First-principles data

* bismuth pyrotitanate in Ima2: r²SCAN with spin–orbit coupling E_g (r2SCAN+SOC) 2.75 eV; vs observed: Bi2Ti2O7 (pyrochlore, Fd-3m): band gap 2.8 eV (approximate)
* tungsten diselenide in P-6m2: r²SCAN with spin–orbit coupling E_g (r2SCAN+SOC) 1.08 eV; vs observed: WSe2 (P-6m2): optical gap 1.65 eV (film, 1 layer, A exciton absorption peak)